First-principles data

Formula & Space group & Case & Method & Remark & Result & experimental value \\
\hline
rhombohedral zinc beryllium molybdenum nitride ZnBe3MoN4 & R3m & - & r²SCAN & - & V/N 8.4 Å³ per atom & - \\
zircon-type hafnium silicate & - & (B(Si)–P(Si)) defect complex & PBE0 & some electrons of B_Si–P_Si(-4) may be the host's own; B_Si–P_Si(-4) may not be converged & ε(−2/−4) − Ev 7.04 eV & - \\
MnTiSe5 & P21/m & - & r2SCAN+rVV10 & - & sliding energy barrier 3.77 meV Å⁻²; interlayer slip barrier (harder-to-shear interface if there are two) 3.77 meV Å⁻² & - \\
Ti2Ir2Rh3Pt & Fmmm & - & BLYP & - & density of states N(E) averaged over approximately EF ± 0.4 eV 0.709 states/eV per atom & - \\
tetragonal Y4GeS3 & I4/mmm & - & r²SCAN & - & real part ε1 of the complex permittivity for 633 nm light 3.2; ε2 at 633 nm 5.0 & - \\
trigonal silver hexafluorotantalate & P-31c & - & r²SCAN & - & ωLO,max 660 cm-1 & - \\
C20H20S2 & P-1 & - & TASK & - & calculated minimum direct energy gap 3.308 eV & - \\
monoclinic copper germanium selenide & Cc & - & r²SCAN & - & V/N 21.6 Å³ per atom & volume = 21.48 Å³/atom (293 K, diffraction) \\
trigonal potassium yttrium zinc chloride KYZnCl6 & P-31c & - & r2SCAN+rVV10 shifted to the HSE06 gap & - & ordinary index no at 589 nm (E ⊥ c) 1.73; refractive index n in the crystallographic c direction at λ = 589 nm 1.70 & - \\
SrCa3O4 & Pm-3m & +1% biaxial strain in the (001) plane & r²SCAN & - & V/N 14.9 Å³ per atom & - \\
orthorhombic HgCdSSe & Pmm2 & - & PET-OMAD-S (machine-learned potential) & without LO-TO splitting & highest optical phonon frequency at Γ 251 cm-1 & - \\
Rb2Cu2STe & Amm2 & -1.5% uniaxial strain along [010] & HSE & - & calculated energy band gap 2.50 eV & - \\
rhombohedral SnGe3Te4 & R3m & 3d core orbital of germanium, reference: germanium, in space group 227 & r²SCAN & - & EB measured from E_VBM 30.17 eV; core-level ΔEb 0.81 eV; initial-state contribution to the binding energy shift 0.92 eV; screening correction to the initial-state core-level shift -0.11 eV & - \\
WZ gallium arsenide & - & C(As), growth conditions giving the lowest defect formation energy & r2SCAN with HSE06 band edges & - & formation energy in the 0 charge state with the Fermi level at the valence band maximum 2.06 eV; formation energy in the -1 charge state with the Fermi level at the valence band maximum 2.10 eV & - \\
BaAl4Se7 & Pc & - & BLYP & - & E_f -1.25 eV atom⁻¹ & - \\
trigonal potassium zinc scandium chloride KZnScCl6 & P-31c & - & r2SCAN+rVV10 & - & in-plane (ab) electron effective mass 2.8 m_e; effective mass of electrons along the crystallographic c axis 41 m_e & - \\